Formula & Space group & Theory & Result & observed \\
\hline
C$_7$H$_8$N$_2$O$_2$ & Cc & rVV10 & average volume per atom 8.9 A^3/atom & volume = 9.56 Å³/atom (150 K, diffraction) \\
Cs$_2$LaBiSe$_4$ & P2/m & r2SCAN & formation energy per atom -1.50 eV/atom & - \\
V2MoPt & P4/mmm & r2SCAN & width of the hyperbolic frequency range 0.00 eV; average interband ε₂ between 800 and 2500 nm 63 & - \\
LiSrTa$_2$O$_6$(OH) & Ama2 & r2SCAN & formation energy per atom -2.87 eV/atom & - \\